Benchmark for schafarzikite (FeSb2O4)

Lattice constant c. Calculations give 5.858 Å with r2SCAN+D4, 5.795 Å with vdW-DF-cx, 6.075 Å with BLYP, 5.882 Å with r2SCAN, 5.847 Å with r2SCAN+rVV10, 6.125 Å with vdW-DF2, 6.019 Å with B3LYP, 5.921 Å with HSE06, 5.919 Å with PBE0, 5.876 Å with r2SCANh, 6.042 Å with PBE+U, 5.859 Å with r2SCAN0, 5.976 Å with LAK and 5.928 Å with PBE. Experiment gives 5.91 Å (schafarzikite, single crystal), 5.91 Å (300 K, X-ray powder diffraction) and 5.92 Å (diffraction).

Density. Calculations give 5.4 g/cm³ with r2SCAN+U, 5.377 g/cm³ with PBE, 5.51 g/cm³ with r2SCAN+U+rVV10, 5.47 g/cm³ with r2SCAN and 5.61 g/cm³ with r2SCAN+rVV10. Experiment gives 5.53 g/cm³ (schafarzikite, single crystal).

Lattice constant a. Calculations give 8.789 Å with LAK, 8.658 Å with r2SCANh, 8.891 Å with vdW-DF2, 8.529 Å with vdW-DF3-opt2, 8.704 Å with PBE0, 8.601 Å with r2SCAN+D4, 8.694 Å with r2SCAN+U, 8.47 Å with vdW-DF-cx, 8.578 Å with r2SCAN+rVV10, 8.702 Å with PBE, 8.793 Å with PBE+U, 8.917 Å with BLYP, 8.658 Å with r2SCAN and 8.712 Å with HSE06. Measurements give 8.616 Å (powder), 8.596 Å (300 K, X-ray powder diffraction), 8.612 Å and 8.59 Å (schafarzikite, single crystal, X-ray diffraction).

Néel temperature. Calculations give 30 K with r2SCAN+U. In the lab it is 46 K and 45 K (by magnetometry and neutron diffraction, on a powder).